Computed values

In experiments on Al1 O3 Y1 (Pnma), the longitudinal speed of sound is 8.13 km/s (at room temperature, from the elastic moduli and density). In experiments on Al1 O3 Y1 (perovskite structure, Pnma), the transverse speed of sound is 4.57 km/s (polycrystal). At the DFT-r2SCAN level, Al1 O3 Y1 [Cmcm, no. 63] shows a ratio of bulk modulus to shear modulus of 1.97, a longitudinal sound velocity vL of 7.02 km s⁻¹, a speed of sound (transverse waves) of 3.87 km s⁻¹, an average sound velocity of 4.31 km s⁻¹, a Debye temperature TD of 548 K and a theoretical minimum κL of 1.5 W m⁻¹ K⁻¹.
At the DFT-r2SCAN level, Ga9 Rh2 Y3 [Immm, no. 71] (remark: metallic, and in good metals electrons carry most of the heat) shows a ratio of bulk modulus to shear modulus of 1.61, a longitudinal sound velocity vL of 5.16 km s⁻¹, a speed of sound (transverse waves) of 3.01 km s⁻¹, an average sound velocity of 3.34 km s⁻¹, a Debye temperature TD of 382 K and a theoretical minimum κL of 0.92 W m⁻¹ K⁻¹.